tetragonal Ag2SrSe2 (I4/mmm, no. 139)
functional: DFT-LDA
formation enthalpy: -0.8 eV per atom

Pnma SnS(100) on F-43m GaP(110)
functional: r2SCAN+rVV10 with HSE06 band edges
barrier height for electrons going from the substrate to the film: -0.727 eV

orthorhombic AlPd2Mg2 (Immm, no. 71)
functional: r2SCAN meta-GGA
electronic DOS at the Fermi energy: 0.37 per eV per atom

F-43m CdSe(100) on I-42d CdSnAs2(100), fit 3
functional: r2SCAN+rVV10 with HSE06 band edges
remark: not checked against measurements
barrier height for holes going from the film to the substrate: -1.20 eV
barrier height for electrons going from the substrate to the film: 0.00 eV

1L-WTeSe/1L-BiTeI
functional: r2SCAN+rVV10
remark: unreliable, as it has next to no gap
binding energy Eb: 13.34 meV/Å^2
vdW gap width: 3.61 Å

tetragonal InRb4Br5 (I4, no. 79)
functional: r2SCAN+rVV10
Bader partial charge averaged over Rb sites: 0.84 e
Bader partial charge averaged over In sites: 0.68 e
Bader partial charge averaged over Br sites: -0.81 e

amorphous Ti0.65Al0.35Ox
functional: r2SCAN+rVV10
remark: a learned potential made the glass
density: 3.66 g/cm³

ScMgZn2 (Cmcm)
functional: r2SCAN meta-GGA
unscreened free-electron (Drude) plasma energy: 4.61 eV
smallest principal Drude plasma energy ħω_p: 3.89 eV
lowest bulk plasmon energy: 13.19 eV
localized surface plasmon resonance quality factor −ε1/ε2 at 633 nm: 0.37
total solar absorptance of an opaque surface: 38 %
VLT (10 nm film): 31 %

ZnP2 (I4122), on the lattice of CdP2
functional: HSE06 hybrid DFT
computed bandgap energy: 1.0 eV
observed: unstrained ZnP2 (P41212): band gap = 2.22 eV (4.2 K, indirect absorption edge)

YRhSe2S (Pnma)
functional: HSE06+D3
volume: 19 Å³/atom

triclinic C15H24N2O4 (P1, no. 1)
functional: r2SCAN+rVV10
N 2p electron count per atom (filled states): 3.9
occupied N 2p band centre relative to the VBM: -6.95 eV

anorthite (Al2CaSi2O8) (P-1, no. 2), N on the O site, 2i, frac. coords. 0.01 0.07 0.33, growth conditions minimizing the defect's E_form
functional: r2SCAN with HSE06 band edges
defect formation enthalpy with the Fermi energy at midgap: 2.43 eV

orthorhombic Sn3Sc2 (Fdd2, no. 43)
functional: r2SCAN meta-GGA
density of states at the Fermi level with spin-orbit coupling: 0.51 per eV per atom

monoclinic Na3BO3 (P21/c, no. 14)
functional: r2SCAN meta-GGA
vibrational contribution to the free energy at 50 K: 75 meV/atom
vibrational contribution to the free energy at 100 K: 74 meV/atom
vibrational contribution to the free energy at 200 K: 64 meV/atom
vibrational contribution to the free energy at 298 K: 47 meV/atom
vibrational contribution to the free energy at 600 K: -42 meV/atom
vibrational contribution to the free energy at 1000 K: -212 meV/atom

monoclinic C8H14INO2Si (P21, no. 4)
functional: r2SCAN+rVV10
electric field gradient Vzz at N: -5.33 ×10²¹ V/m²
N-site field-gradient asymmetry parameter: 0.07
absolute value of the nuclear quadrupole coupling constant of nitrogen: 2.63 MHz
highest N NQR frequency: 2.02 MHz
electric field gradient Vzz at Si: 11.6 ×10²¹ V/m²
Si-site field-gradient asymmetry parameter: 0.25

orthorhombic ordered W0.5Mo1.5Nb (Cmmm, no. 65)
functional: HSE06 hybrid DFT
formation enthalpy: -0.1 eV per atom

β-Ga1.25Al0.75O3/β-Ga0.75Al1.25O3 heterostructure, (010) orientation, at the in-plane lattice constant of β-Ga2O3
functional: a dielectric-dependent hybrid+SOC
barrier height for electrons going from the first layer to the second layer: 0.517 eV
computed Eg(first layer): 5.781 eV
computed Eg(second layer): 6.367 eV

monoclinic MoInN2 (C2/m, no. 12)
functional: r2SCAN meta-GGA
volume: 13 Å³/atom

K0.5Ag0.5TaO3/K0.5Na0.5TaO3 on KTaO3(001)
functional: a dielectric-dependent hybrid+SOC
remark: this method failed a lab check: barrier for electrons
barrier height for electrons going from the first layer to the second layer: 0.028 eV

cubic SnCrSrPbO6 (F-43m, no. 216)
functional: DFT (PBEsol)
volume: 12 Å³/atom

HfZrO4 (Pc), La on Hf's site next to Si on Hf's site, an ordered alloy
functional: HSE06 hybrid DFT
remark: the host may rearrange around La_Hf–Si_Hf(+2); the host may rearrange around La_Hf(+2)
pair binding energy (Fermi level at the host's own trapped hole's level, > 0 is attractive): 0.35 eV

hexagonal Al2ScN3 (P63mc, no. 186)
functional: r2SCAN meta-GGA
formation enthalpy: -1.7 eV per atom

Cs2Li3GaSe4 (Ibam)
functional: r2SCAN+rVV10
average volume of cesium atoms by Bader partitioning: 36.8 Å³
average volume of lithium atoms by Bader partitioning: 3.7 Å³
average volume of gallium atoms by Bader partitioning: 14.3 Å³
average volume of selenium atoms by Bader partitioning: 40.4 Å³

monoclinic Pt2Pd3K4Cs6C10 (Cm, no. 8), temperature: 300
functional: Boltzmann equation in the hybrid HSE06
mean phonon thermal conductivity at room temperature from Boltzmann transport with the HSE06 hybrid functional: 1.80 W m-1 K-1
phonon thermal conductivity κph in the direction where it is lowest, from the Boltzmann equation with HSE06 at room temperature: 0.51 W m-1 K-1
κph anisotropy ratio (max/min, 300 K, HSE06-BTE): 8.40
mean relative phonon linewidth at room temperature (BTE, HSE06): 4.52 %
relative weight of the Wigner coherence term in κ_lat at room temperature (BTE with the HSE06 hybrid functional): 30.15 %